Computed values

tetragonal MgNiO₂ [I4₁/amd], under biaxial strain of +1% in the (001) plane / DFT-r2SCAN (remark: not the ground state) / net spin moment: 0.5 μB/atom
Ba2YTaO6 [C2/m], on the lattice of Ba2LaTaO6 / DFT-HSE06 / calculated energy band gap: 4.8 eV [experimental value: unstrained Ba2YTaO6 (Fm-3m): band gap 4.6 eV (powder, diffuse reflectance)]
La3RhZn [C2/m] / DFT-r2SCAN / reflectivity at 450 nm: 52 % / reflectivity at 550 nm: 59 % / reflectivity at 633 nm: 60 % / reflectivity at 650 nm: 61 %
hexagonal Y₃NiIn₅ [P6̄2m] / MACE-MPA-0 (machine-learned potential) (remark: without LO-TO splitting) / highest Γ-point phonon frequency: 163 cm-1
monoclinic Cu₂SnBr₆ [P2₁/c] / r2SCAN+rVV10 / compression modulus: 16 GPa
cubic Ga₇AlSb₈ [F4̄3m], Sb(3d5/2) photoemission peak / DFT-HSE06 / electron binding energy with the valence band edge Ev taken as zero: 524.96 eV
monoclinic Hf₂ZrS₄Se₂ [Cm] / SevenNet-0+D3(BJ) (machine-learned potential) / lowest zone-center optical phonon frequency (negative if imaginary): 58.58 cm-1
Tutton salt Cs₂Cr(SO₄)₂·6H₂O(102̄) surface, outermost layer H, subsurface O, a half layer of H, a half layer of H, H and O / r2SCAN+U / perpendicular relaxation of the outermost hydrogen atoms away from the slab's central plane: 0.26 Å
orthorhombic CaSnS₃ [Cmcm] / DFT-HSE06 / ΔHf: -1.1 eV atom⁻¹
cinnabar (HgS) [P3221] / HSE06+D3 / ΔHf: -0.3 eV atom⁻¹ [experimental value: formation enthalpy -0.301 eV/atom (cinnabar, red form)]
cubic Pt₇Ag [Fm3̄m] / DFT-r2SCAN / unscreened free-electron (Drude) plasma energy: 7.16 eV / plasmonic figure of merit −ε′/ε″ at 633 nm: 1.1 / solar-weighted absorptance of an optically thick sample: 21 % / visible light transmission (VLT) through a 10 nm film: 21 % / average interband dielectric loss factor ε″ over the 800–2500 nm band: 49
Sc3As2Te [P63/mmc] / PBEsol+SOC / resistivity at 300 K with current parallel to a: 14 μΩ cm / c-axis resistivity at 300 K: 410 μΩ cm
hexagonal KLiTe [P6₃/mmc] / HSE06+D3 / net spin moment: 0.0 μB/atom
orthorhombic K₂PtAs₂ [Cmcm], T/K = 300 / r2SCAN+rVV10 / lattice thermal conductivity (κl) along [100]: 0.58 W/m·K / b-axis lattice thermal conductivity: 0.63 W/m·K / c-axis lattice thermal conductivity: 0.79 W/m·K
rhombohedral Al₅P₂As₂Bi [R3m] / DFT-HSE06 / average volume per atom: 23 Å³/atom
monoclinic Ca₂Au₇Sn₂ [C2/m] / DFT-r2SCAN / electronic density of states N(EF) with SO coupling: 0.39 per eV per atom